Computed values

Sr₂SnGeO₆ [#87] was studied in DFT-r2SCAN, where its electronic permittivity by r2SCAN equals 4.09.

Within PBE+D3(BJ), a freestanding sheet of NbWS₃Se [#12] (2 layers) is found to have a cleavage energy of 0.6 J/m2.

A (001)-oriented surface of W₂MoSi₆ [#71] (14.5 Å film) was studied in DFT-r2SCAN, where its density of states within about 0.2 eV of the Fermi level equals 0.409 states/eV per atom.

zinc-blende aluminium antimonide (+1.5% uniaxial strain along [001]) was studied in DFT-PBEsol, where its volume equals 29 Å³/atom. Experiment gives unstrained AlSb (F-43m) a volume of 28.86 Å³/atom (diffraction).

Ba(N3)F [P63/mmc] was studied in DFT-r2SCAN, where its net moment equals 0.0 μB/atom.

RhSCl [F-43m] was studied in G0W0 from r²SCAN, where its least direct gap by G0W0 from r2SCAN equals 2.05 eV and its excess of the least direct gap over the band gap by G0W0 from r2SCAN equals 0.00 eV.

Within DFT-PBE, YbZr₃Ag₂ [#123] is found to have a density of 8.16 g/cm³, an energy above competing phases of 45 meV/atom, a cohesive energy of 4.35 eV/atom and a states at Fermi level of 0.99 per eV per atom.

Within DFT-r2SCAN, CsY(CN2)F2 [P4/nmm] is found to have a net moment of 0.0 μB/atom.

Within DFT-r2SCAN, InI [Cmcm] is found to have a bulk modulus of 14 GPa.

Within DFT (LDA), titanium monoaluminide [#62] is found to have a density of states within about 0.2 eV of the Fermi level of 0.642 states/eV per atom.

Within DFT (LDA), AuSbS₂ [#99] is found to have a density of states within about 0.2 eV of the Fermi level of 0.231 states/eV per atom and a mean Fermi velocity of 10.46 10⁵ m/s.

Within DFT-PBEsol, ThBeSi [#187] is found to have a volume of 19 Å³/atom.

Li₄GeO₃(O₂) [#6] was studied in DFT-HSE06, where its computed least direct gap equals 4.08 eV.

Within r²SCAN+U, Cr₂VO₆ [#2] is found to have a density of 4.03 g/cm³ and an energy above competing phases of 76 meV/atom.

MgWO₂(O₂)₂ [#5] was studied in DFT-r2SCAN, where its volume equals 20 Å³/atom.

ZrTiS₄ [#10] was studied in DFT-HSE06, where its computed least direct gap equals 1.35 eV.

Within r²SCAN+rVV10, stannous chlorofluoride [#33] is found to have a density of 4.55 g/cm³ and a cohesive energy of 3.73 eV/atom.

Sn₄GeS₅Se₅ [#156] (-4.5% biaxial strain in the (0001) plane) was studied in PET-OMat-S+D3(BJ) (machine-learned potential), where its volume equals 23 Å³/atom.

Ba₄NI₄F [#23] was studied in r²SCAN+rVV10, where its density equals 5.01 g/cm³, its energy above competing phases equals -6 meV/atom and its cohesive energy equals 4.21 eV/atom.

Within DFT-HSE06, Li₂ZnB₂O₅ [#14] is found to have a computed band gap of 6.3 eV.

MnFeNiAs [Cmcm] was studied in DFT-r2SCAN (remark: the magnetic order is undecided), where its largest atomic moment equals 3.84 μB, its magnetisation equals 0.73 T, its size of the spin polarisation at Fermi level equals 6 % and its lead of parallel spins over the best other order equals -31 meV per magnetic atom.

Within DFT-PBEsol, TaNbRu2 [P4/mmm] is found to have a bulk modulus of 255 GPa.

Within r²SCAN+rVV10, CsHgScSe₃ [#63] is found to have a density of 5.86 g/cm³, an energy above competing phases of 40 meV/atom and a cohesive energy of 3.63 eV/atom.

TiAlN [#119] was studied in PET-OMAD-S (machine-learned potential), where its volume equals 12 Å³/atom.

Within r²SCAN, for the best-conducting or the mean polarisation, Dy₂Sc₃S₆ [#15] is found to have an energy of the lowest plasmon for the best-conducting or the mean polarisation of 2.07 eV.

rock-salt CaS [Fm-3m] (at 2 GPa) was studied in PBEsol on HSE06 bands + spin-orbit coupling, where its electron mobility at 300 K (mean over directions) equals 93.58 cm²/(V s) and its hole mobility at 300 K (mean over directions) equals 40.67 cm²/(V s).

tripotassium orthovanadate [#121] was studied in G0W0 from r²SCAN, where its computed least direct gap by G0W0 with spin-orbit coupling equals 6.89 eV and its computed excess of the least direct gap over the band gap by G0W0 with spin-orbit coupling equals 0.21 eV.

Within DFT-r2SCAN, Th₂ZnSi₃ [#44] is found to have a density of 8.18 g/cm³, a cohesive energy of 5.21 eV/atom and a states at Fermi level of 0.59 per eV per atom.

AgWF₈ [#11] was studied in r²SCAN+U, where its energy of formation equals -2.3 eV/atom.

Within DFT-r2SCAN, AuP2O6 [Pbam] is found to have a density of 4.38 g/cm³, an energy above competing phases of 47 meV/atom and a cohesive energy of 4.72 eV/atom.

Within DFT-r2SCAN, MgMn₄O₅ [#156] is found to have a largest spin moment on one atom of 4.480 μB.

Within DFT-PBEsol, LaTl [#221] (on the lattice of CaTl) is found to have a density of states within about 0.2 eV of the Fermi level of 0.964 states/eV per atom and a mean Fermi velocity of 2.700 10⁵ m/s.